Ba6Ga5O (R-3c)
functional: r2SCAN
G-modulus: 18.5 GPa
Young's modulus of elasticity: 46.5 GPa
Poisson's ratio ν: 0.26
mass density: 5.29 g/cm3
incompressibility K: 32.4 GPa
A^U: 0.12

FeAlO$_3$ (R-3)
functional: PBEsol+DMFT at 600 K, paramagnetic
maximum instantaneous local moment along a single axis (DMFT): 4.76 Bohr magnetons
maximum persistent local moment μ$_{loc}$ (one Cartesian component, paramagnetic DMFT): 4.73 Bohr magnetons
paramagnetic bandgap E$_g$ calculated with DMFT: 4.55 eV

Rb$_3$Au$_7$ (Cmmm)
functional: r2SCAN
400–700 nm absorption cross section per volume of a sphere in water in the small-particle limit: 18 μm²/μm³
700–1350 nm absorption cross section per volume of a sphere in water in the small-particle limit: 12 μm²/μm³

CoPd$_5$Te$_4$ (C2), double counting: fixed, bands: pbesol, kelvin: 600
functional: PBEsol+DMFT at 600 K with a fixed double counting
magnetic-ion contribution to the states at the poorer edge of the DMFT gap (0 if there is no gap or a wide band sets it): 0.00 %

GeOsS (Pmn2$_1$)
functional: r2SCAN
n(Ge 4s) per atom summed over filled states: 1.5
centre of gravity of the occupied Ge 4s states with respect to the top of the valence band: -8.35 eV
n(Ge 4p) per atom summed over filled states: 2.5
centre of gravity of the occupied Ge 4p states with respect to the top of the valence band: -3.62 eV
n(Os 5d) per atom summed over filled states: 7.0
centre of gravity of the occupied Os 5d states with respect to the top of the valence band: -2.56 eV

MgZnSe$_2$ (Pna2$_1$), hole carriers
functional: HSE06+SOC
S (900 K, doping 1e+18 cm⁻³): 691 uV/K
S (900 K, doping 1e+19 cm⁻³): 493 uV/K
S (900 K, doping 1e+20 cm⁻³): 298 uV/K
S (900 K, doping 1e+21 cm⁻³): 125 uV/K

LaY$_3$Sc$_4$O$_{12}$ (Pm), temp. 300 K
functional: r2SCAN
a-axis lattice thermal conductivity: 3.0 W/m·K
b-axis lattice thermal conductivity: 2.8 W/m·K
lattice part of the thermal conductivity along c: 3.1 W/m·K

Ba11In6O3 (I4/mcm), (001) surface, ending in Ba4O3 over 2 Ba
functional: r2SCAN
work function Φ: 2.0 eV

Ga$_{27}$Ge$_5$Se$_{68}$ glass (at.%)
functional: r²SCAN+rVV10
remark: a learned potential made the glass; this method failed its lab check; its conductivities tend to be low
vibrational thermal conductivity at 100 K in the Allen–Feldman model: 0.149 W/m·K
vibrational thermal conductivity at 150 K in the Allen–Feldman model: 0.161 W/m·K
vibrational thermal conductivity at 200 K in the Allen–Feldman model: 0.166 W/m·K
vibrational thermal conductivity at 250 K in the Allen–Feldman model: 0.168 W/m·K
vibrational thermal conductivity at 400 K in the Allen–Feldman model: 0.171 W/m·K
vibrational thermal conductivity at 500 K in the Allen–Feldman model: 0.172 W/m·K

La$_6$IrPt$_3$ (P2$_1$/c)
functional: r2SCAN
E$_{form}$: -1.0 eV per atom

CaAgScS$_3$ (P2$_1$/m), Ag$_{Ca}$ center
functional: HSE06
(-1/0) CTL above the VBM: 0.02 eV
(-1/0) CTL below the CBM: 1.54 eV

C$_{14}$H$_8$S$_2$ (P2$_1$/c), external pressure of 4 GPa
functional: HSE06+D3
calculated band-gap energy: 3.0 eV

Fe2P-type Pd$_2$Si(10-10)/monoclinic V$_2$O$_5$(001)
functional: r²SCAN+rVV10
remark: this method failed a lab check: work of separation
interface separation energy: 1.85 J/m²

In$_2$O$_3$–WO$_3$ glass (70.9 mol% In$_2$O$_3$, 29.1 mol% WO$_3$)
functional: r²SCAN+rVV10
remark: a learned potential made the glass
mean Born effective charge (BEC) on indium atoms: 3.39 e
mean Born effective charge (BEC) on oxygen atoms: -2.17 e
mean Born effective charge (BEC) on tungsten atoms: 5.87 e

ScNiSn (F-43m)
functional: rev-vdW-DF2
mean atomic volume: 19 Å3/atom
experiment: ScNiSn (Pnma): volume = 18.03 Å³/atom (diffraction)

Rh$_8$PdPt$_2$ (C2/m)
functional: r2SCAN
D(E$_F$) with spin-orbit interaction: 1.45 per eV per atom